First-principles data

Cs2WO4 (cesium tungsten oxide) [Pnma] by HSE06 => calculated VBM–CBM gap 6.6 eV
Cs4KThP3 [C2/m] by HSE06 => calculated VBM–CBM gap 1.7 eV
tetragonal ZrH2, uniaxial [100] strain of -3.6%, laterally clamped by r2SCAN => calculated VBM–CBM gap 0.0 eV
K2PdCl4 (potassium palladium chloride) [P4/mmm] by HSE06 => calculated VBM–CBM gap 3.1 eV; vs lab value: optical gap 1.83 eV (single crystal, 8 K, optical absorption)